{"formula": "rhombohedral indium selenide (InSe)", "sg": "R3m, No. 160", "case": "sheet, 2-layer stack", "xc": "PET-MAD-S 1.6+D3(BJ) (machine-learned potential)", "cleavage energy Ecl [J/m^2]": 0.31}
{"formula": "trigonal silver oxide (Ag3O)", "sg": "P-31m, No. 162", "experimental value": "volume = 15.16 Å³/atom (diffraction)", "xc": "optB86b-vdW", "atomic volume [A^3/atom]": 15.2}
{"formula": "rhombohedral ordered In0.5Al0.5N", "sg": "R-3m, No. 166", "experimental value": "In0.5Al0.5N (alloy, wurtzite, P63mc): optical gap = 2.56 eV (film, sputtered on sapphire, degenerate n-type 10^20-10^21 cm-3, Burstein-Moss shifted)", "xc": "HSE06@PBE", "calculated band gap [eV]": 3.06}
{"formula": "Li3Cu2SbO6", "sg": "C2/m", "case": "compare: mixture", "xc": "RPBE", "V_RPBE [A^3/atom]": 10.60, "ΔEf (RPBE) [eV per atom]": -1.232, "largest magnetic moment on any atom in GGA-RPBE [μB]": 0.58}
{"formula": "orthorhombic CF4N2Sr3", "sg": "Cmmm, No. 65", "xc": "r2SCAN meta-GGA", "E_form [eV per atom]": -2.85}
{"formula": "L11 CuPt", "sg": "R-3m, No. 166", "xc": "GGA-PBEsol", "average Fermi velocity [10⁵ m/s]": 7.469, "direction-averaged ωp [eV]": 7.062, "unscreened plasma energy in the basal plane [eV]": 7.899, "c-axis Drude plasma frequency [eV]": 4.985, "bulk resistivity × MFP, directional mean [10⁻¹⁶ Ω m²]": 8.046, "product of resistivity and electron mean free path in the ab plane [10⁻¹⁶ Ω m²]": 6.568}
{"formula": "2H-S2Sn", "sg": "P-3m1, No. 164", "case": "biaxial ε∥ = +0.5%, (0001) plane", "experimental value": "unstrained S2Sn (P-3m1): highest zone-centre phonon = 339 cm⁻¹ (single crystal, room-temperature far-infrared reflectivity)", "xc": "PET-OMat-S+D3(BJ) (machine-learned potential)", "remark": "without LO-TO splitting", "highest phonon wavenumber at q = 0 (without LO–TO splitting) [cm^-1]": 333}
{"formula": "Ca4P2Se", "sg": "I-42d", "xc": "r2SCAN meta-GGA", "atomic volume [A^3/atom]": 24.1}
{"formula": "ZrPd", "sg": "Cmcm", "case": "(001) surface", "xc": "r2SCAN meta-GGA", "WF [eV]": 3.93}
{"formula": "hexagonal tantalum iron boride (Ta7Fe3B8)", "sg": "P6/mmm, No. 191", "xc": "GGA-PBE", "abs(P(EF)) [%]": 7}
{"formula": "wurtzite GaP", "sg": "P63mc", "experimental value": "GaP (F-43m): Poisson's ratio = 0.31 (single crystal), longitudinal speed of sound = 6.3 km/s, transverse speed of sound = 3.75 km/s; GaP (sphalerite, F-43m): Knoop hardness = 945 kgf/mm², or 9.27 GPa (25 g load); GaP (zincblende, F-43m): Debye temperature = 450 K (0 K)", "xc": "PET-OMAD-S (machine-learned potential)", "elastic stiffness constant C44 [GPa]": 37.10, "νH": 0.259, "Vickers hardness predicted by an empirical model [GPa]": 6.702, "longitudinal wave velocity of the polycrystalline aggregate [km/s]": 5.726, "S-wave velocity of the polycrystalline material [km/s]": 3.267, "elastic Debye temperature θD [K]": 397.5}
{"formula": "triclinic K2Na2S3Se3", "sg": "P1, No. 1", "xc": "r2SCAN, of the electrons alone, at long wavelengths", "birefringence magnitude": 0.840, "refractive index n": 2.333}